{"compound": "orthorhombic Sr2Ge", "space_group": "Pnma", "method": "r²SCAN+rVV10", "ρ [g/cc]": 4.14, "formation energy with respect to competing phases [meV/atom]": -64, "cohesive energy per atom [eV/atom]": 3.31}
{"compound": "defect chalcopyrite cadmium gallium telluride", "space_group": "I-4, #82", "method": "LDA", "atomic volume [A^3/atom]": 30, "experimental value": "volume 31.32 Å³/atom (diffraction)"}
{"compound": "LaBO2F2", "space_group": "C2, #5", "method": "HSE06", "computed smallest valence-to-conduction band separation at the same k-point [eV]": 7.23}
{"compound": "Ag2ZrCl6", "space_group": "P-31m, #162", "method": "the Bethe-Salpeter equation (on r²SCAN's bands)", "BSE binding energy of the lowest singlet exciton [eV]": 0.649, "E(first bright exciton) − E(S1) [meV]": 96, "total oscillator strength of the lowest bright exciton [per nm³]": 0.73, "singlet–triplet exchange splitting of the lowest exciton [meV]": 58.5}
{"compound": "lead monosulfide", "space_group": "P2_1/m, #11", "method": "PBE", "atomic volume [A^3/atom]": 53, "experimental value": "PbS (Fm-3m): volume 25.91 Å³/atom (150 K, diffraction)"}
{"compound": "ScNb3In2C2", "space_group": "P3m1, #156", "method": "PBEsol with the coupling to phonons", "electronic specific heat coefficient γ [mJ/(mol K²)]": 4.47}
{"compound": "TaNb2N3", "system": "(10-10) film, about 7 Å thick ({11-20} on the underlying hexagonal axes)", "method": "r2SCAN", "computed electronic band gap [eV]": 0.0}
{"compound": "magnesium manganese(III) oxide", "space_group": "P4_122, #91", "method": "r2SCAN", "remark": "the magnetic order is undecided", "magnetic moment per atom [μ_B/atom]": 0.3, "experimental value": "MgMn2O4 (phase not stated): saturation moment per atom 0.029 μB (4.2 K, approximate)"}
{"compound": "Os3GaSiP", "space_group": "P212121", "method": "r2SCAN", "atomic volume [A^3/atom]": 14}
{"compound": "KBaPt2P2", "space_group": "P-3m1, #164", "method": "r2SCAN", "atomic volume [A^3/atom]": 24}
{"compound": "BaPb2S3", "space_group": "Cmcm, #63", "method": "r²SCAN+rVV10, averaged at 300 K", "average hole effective mass [m₀]": 0.31}
{"compound": "L12 Mg3Sn", "method": "r2SCAN", "atomic volume [A^3/atom]": 22}
{"compound": "Ca2(CN2)F2", "space_group": "P21/m", "method": "PBE0", "formation energy per atom [eV/atom]": -2.2}
{"compound": "PbSe", "space_group": "Cmcm", "method": "r2SCAN", "high-frequency dielectric constant ε∞": 15.18, "experimental value": "PbSe (cubic): electronic permittivity 22.9 (high-frequency limit)"}
{"compound": "BaAuTl3", "space_group": "I4mm, #107", "method": "PBEsol", "frequency of the lowest Γ-point optical mode [cm⁻¹]": 24, "maximum phonon frequency ω_max at the Gamma point (no NAC) [cm⁻¹]": 122, "frequency of Ba vibrating in phase with its periodic images [cm⁻¹]": 59}
{"compound": "Pd3Se5Cl", "space_group": "P31m, #157", "method": "r²SCAN+rVV10", "ρ [g/cc]": 6.84, "formation energy with respect to competing phases [meV/atom]": 41, "cohesive energy per atom [eV/atom]": 3.49, "total DOS at the Fermi energy [per eV per atom]": 0.45}
{"compound": "Ca4MgSi2N6", "space_group": "Fddd, #70", "method": "r2SCAN", "magnetic moment per atom [μ_B/atom]": 0.0}
{"compound": "3R-MoTe2", "space_group": "R3m", "method": "r²SCAN+D4", "ρ [g/cc]": 7.47, "formation energy with respect to competing phases [meV/atom]": -77, "experimental value": "MoTe2 (P63/mmc): density 7.7 g/cm³"}
{"compound": "TlAgHgTe2", "space_group": "Pnma, #62", "method": "HSE06", "computed electronic band gap [eV]": 0.9}
{"compound": "Hg2S", "space_group": "Pn-3m, #224", "method": "r2SCAN", "atomic volume [A^3/atom]": 37}
{"compound": "zinc blende boron monophosphide", "method": "PBE+D3", "atomic volume [A^3/atom]": 12, "experimental value": "volume 11.68 Å³/atom (diffraction)"}
{"compound": "HfFe2P2", "space_group": "Pnma, #62", "method": "r2SCAN", "bulk elastic modulus [GPa]": 229}
{"compound": "VRuPt", "space_group": "Imm2, #44", "method": "r2SCAN", "ρ [g/cc]": 13.74, "cohesive energy per atom [eV/atom]": 5.82, "total DOS at the Fermi energy [per eV per atom]": 1.12}
{"compound": "lithium cesium tungstate", "space_group": "Cm, #8", "method": "r2SCAN", "computed electronic band gap [eV]": 5.3}